Computed values

When alpha-B3BiO6 (space group C2) (uniaxial [001] strain of -2.4%) is calculated with r2SCAN, the static k value is 8.5. When unstrained B3BiO6 (α, C2) is measured, the static permittivity is 13.8 (single crystal, 298 K, component eps33, constant stress).
We ran r2SCAN+rVV10 on Cu2O3Tl2 (space group C2/m) (remark: the magnetic order is undecided) and found that its maximum on-site magnetic moment is 0.30 Bohr magnetons, its magnetisation μ_0M is 0.09 T, its absolute value of the spin polarization at E_F is 18 % and its lowest energy among non-FM spin configurations, referenced to FM is 4 meV per magnetic atom.
When layered LiCoO2 (space group R-3m) is calculated with r2SCAN+U+rVV10, the formation energy is -1.69 eV per atom. In the lab, it shows a formation enthalpy of -678.1 kJ/mol (powder, 298 K, high-temperature oxide melt drop solution calorimetry).
When B2MoV (space group Amm2) is calculated with r2SCAN, the ρ is 7.25 g cm⁻³, the E_hull (compound itself excluded from the hull) is -10 meV atom⁻¹, the E_coh per atom is 6.41 eV per atom and the density of states at the Fermi level is 0.44 per eV per atom.
We ran r2SCAN on Ni3RhO6 (space group R3) and found that its maximum on-site magnetic moment is 1.19 Bohr magnetons, its magnetisation μ_0M is 0.37 T, its absolute value of the spin polarization at E_F is 100 % and its lowest energy among non-FM spin configurations, referenced to FM is 40 meV per magnetic atom.
When SSeY (space group P4/nmm) is calculated with PBEsol, the ρ is 5.40 g cm⁻³ and the density of states at the Fermi level is 0.16 per eV per atom.
When BaCa3N4Ti (space group I41/a) is calculated with r2SCAN, the calculated energy gap is 2.13 eV.
We ran r2SCAN on the rock salt BiY (110) surface (8.8-Å-thick slab) and found that its calculated energy gap is 0.00 eV. In experiments on bulk BiY (Fm-3m), the band gap is 0 eV (metallic, no gap).
We ran r2SCAN on wolframite-type O4ScTa (space group P2/c) and found that its compression modulus is 190 GPa.
When BaO3Te (space group R3m) is calculated with optB86b-vdW, the ρ is 6.11 g cm⁻³ and the E_hull (compound itself excluded from the hull) is 75 meV atom⁻¹.
When RhSiTh (space group P-6m2) is calculated with r2SCAN, the V/N is 20.5 Å3/atom.
We ran LDA on an ultrathin sheet of GeP and found that its effective mass of electrons is 0.25 m₀.
When Ge3Nb (space group I4/mmm) (with the lattice vectors of NbGa3) is calculated with PBE, the mean density of states in a window of roughly ±0.2 eV centred on E_F is 0.683 states/eV per atom and the mean Fermi speed is 5.170 10⁵ m/s.
When an ultrathin sheet of CrMnP2S6 (space group C2) (1L) is calculated with rev-vdW-DF2, the cleaving energy is 0.32 J m⁻².
When an ultrathin sheet of ordered In0.5Ga0.5Se (space group P-3m1) (3 layers thick) is calculated with PET-OMat-S+D3(BJ) (machine-learned potential), the cleaving energy is 0.31 J m⁻².
We ran a calculation of effective masses (r2SCAN on HSE06's structure, without spin-orbit coupling) on spinel-type Al2HgSe4 and found that its m_h* along the lightest direction is 0.56 m₀, its maximum eigenvalue of the hole effective-mass tensor is 0.56 m₀, its energy separation between the highest and second-highest valence bands at the VBM k-point is 0.44 eV, its smallest vertical gap to the next band up among states near the conduction band edge is 0.36 eV, its closest approach in energy of the top valence band to the next lower band around the VBM is 0.00 eV and its r2SCAN mean effective mass m* of the heavier carrier type is 0.56 m₀.